Computed values

formula & space group & case & method & remark & result & experiment \\
\hline
AsKNa$_{2}$ & No. 225 & - & LDA & - & softest optical mode frequency at q = 0 (negative if unstable) 105.2 1/cm & - \\
Al$_{2}$GeN$_{4}$Zn & No. 121 & - & PET-MAD-S 1.6 (machine-learned potential) & - & softest optical mode frequency at q = 0 (negative if unstable) 197.7 1/cm & - \\
(110) NOZr$_{4}$ surface & No. 109 & terminated by a half layer of ON over 2 Zr & r²SCAN & - & O surface-atom displacement along the outward normal, referenced to the slab center -0.23 Å; N surface-atom displacement along the outward normal, referenced to the slab center -0.34 Å & - \\
Cl$_{8}$Cu$_{2}$KMn & No. 2 & - & r²SCAN+U+rVV10 shifted to the HSE06 gap & - & refractive index in the long-wavelength limit 2.00; optical dielectric constant 4.00; RI at 589 nm 2.15; birefringence in the long-wavelength limit 0.263; birefringence at 589 nm 0.577; direct absorption onset at α = 1 μm⁻¹ 1.74 eV & - \\
CrF$_{4}$Sr & No. 15 & - & r²SCAN+U & - & shear modulus G 21.7 GPa; modulus of elasticity 57.6 GPa; Poisson's ratio ν 0.33; crystal density 4.06 g/cc; bulk modulus 53.4 GPa; elastic anisotropy (universal index) 2.6 & CrF4Sr (I-4c2): density 4.11 g/cm³ (direct density measurement) \\
Li$_{2}$NpS$_{4}$Tl$_{2}$ & No. 12 & - & r²SCAN shifted to the HSE06 gap & - & theoretical absorption onset energy minus bandgap 0.59 eV; direct absorption onset at α = 10 μm⁻¹ 3.38 eV; direct contribution to the absorption coefficient at 589 nm 0.00 per μm; limiting efficiency of a 0.5-micrometre-thick solar cell based on the direct absorption spectrum 8.8 % & - \\
HfMn$_{3}$ & No. 156 & - & r²SCAN & - & bulk elastic modulus 83 GPa & - \\
ilmenite CdTiO3 & R-3 & at 600 K & r²SCAN & - & frequency below which phonons contribute 50% of κ$_{L}$ in 100 nm grains 66 1/cm; frequency below which phonons contribute 90% of κ$_{L}$ in 100 nm grains 309 1/cm & - \\
Fe$_{3}$Pt & No. 63 & - & r²SCAN & - & reflectance (λ = 450 nm) 51 %; reflectance (λ = 550 nm) 56 %; reflectance (λ = 633 nm) 59 %; reflectance (λ = 650 nm) 60 % & - \\
ErNaO$_{2}$ & No. 141 & - & MACE-MPA-0 (machine-learned potential) & - & volume 13.6 Å3/atom & ErNaO2 (C2/c): volume 13.46 Å³/atom (diffraction) \\
ScTaAl & P4/nmm & - & r²SCAN & - & bare Drude plasma energy 3.57 eV; minimum principal-axis bare plasma energy ħω_p,min 1.62 eV; lowest volume plasmon energy E$_{p}$ 16.28 eV; plasmonic FOM (−Re ε/Im ε) at 633 nm 0.18; solar absorptance of an opaque sample 43 %; VLT (10 nm film) 27 % & - \\
scheelite SrWO4 & I41/a & Nd on Sr's site, in the growth that favours it most & r²SCAN with HSE06 band edges & further charges may be stable & defect formation energy at mid-gap -1.12 eV & - \\
AlGa$_{2}$N$_{3}$ & No. 44 & - & a thermal average over PBEsol's bands (fitted to HSE06's, with spin-orbit coupling) & not converged & conductivity effective mass of holes from the HSE06 band structure 1.444 mₑ & - \\
cobaltkieserite (CoSO$_{4}$·H$_{2}$O) & - & - & r²SCAN+U & - & specific heat at constant volume at 298 K 0.737 J/g·K & - \\
Mg2ZrPt3 & P-3m1 & - & r²SCAN & - & theoretical band gap E$_{g}$ 0.00 eV & - \\
F$_{8}$NaZr$_{2}$ & No. 12 & - & r²SCAN & - & magnetic moment per atom 0.09 Bohr magnetons per atom & - \\
Al$_{18}$Mg$_{3}$Ta$_{2}$ & No. 227 & - & r²SCAN & metallic, and in good metals electrons carry most of the heat & Pugh's ratio B/G 1.50; longitudinal wave speed c$_{L}$ 6.80 km/s; transverse speed of sound 4.04 km/s; Debye velocity 4.47 km/s; θ$_{D}$ 514 K; minimum lattice thermal conductivity 1.2 W m-1 K-1 & - \\
C$_{3}$O$_{9}$Y$_{2}$ & No. 199 & $\mathrm{Pm_{Y}}$, optimal growth conditions for forming the defect & r²SCAN with HSE06 band edges & - & defect formation energy at mid-gap 0.02 eV & - \\
Hf$_{2}$Sn & No. 140 & - & MACE-MPA-0 (machine-learned potential) & - & softest optical mode frequency at q = 0 (negative if unstable) 39.20 1/cm & - \\
Ni2ZnGe & P4/mmm & - & r²SCAN & - & real dielectric function ε$_{1}$(633 nm) -3.9; ε$_{2}$ at 633 nm 11 & - \\
GaGeY$_{2}$ & No. 38 & - & r²SCAN & - & 4d orbital population per Y atom (occupied states) 2.0; centre of gravity of the occupied Y 4d states with respect to the Fermi energy -1.84 eV; 4s orbital population per Ga atom (occupied states) 1.1; centre of gravity of the occupied Ga 4s states with respect to the Fermi energy -6.35 eV; 4p orbital population per Ga atom (occupied states) 2.3; centre of gravity of the occupied Ga 4p states with respect to the Fermi energy -2.22 eV & - \\
Sr2NiZn3Ge4 & P-4m2 & - & r²SCAN & - & bare Drude plasma energy 4.92 eV; minimum principal-axis bare plasma energy ħω_p,min 3.03 eV; lowest volume plasmon energy E$_{p}$ 13.77 eV; solar absorptance of an opaque sample 39 %; VLT (10 nm film) 31 %; width of the hyperbolic region 0.18 eV & - \\
AlNOZn & No. 26 & - & r²SCAN+SOC & - & intrinsic σ/τ along the a axis at 900 K 0.00061 ×10¹⁸ per Ω m s; intrinsic b-axis conductivity normalised by the relaxation time τ at 900 K 0.00035 ×10¹⁸ per Ω m s; intrinsic σ/τ along c at 900 K 0.00037 ×10¹⁸ per Ω m s & - \\
wolframite-type MnMoO$_{4}$ & - & - & HSE06 & - & maximum absolute site-projected moment within Mn spheres 4.14 μB & - \\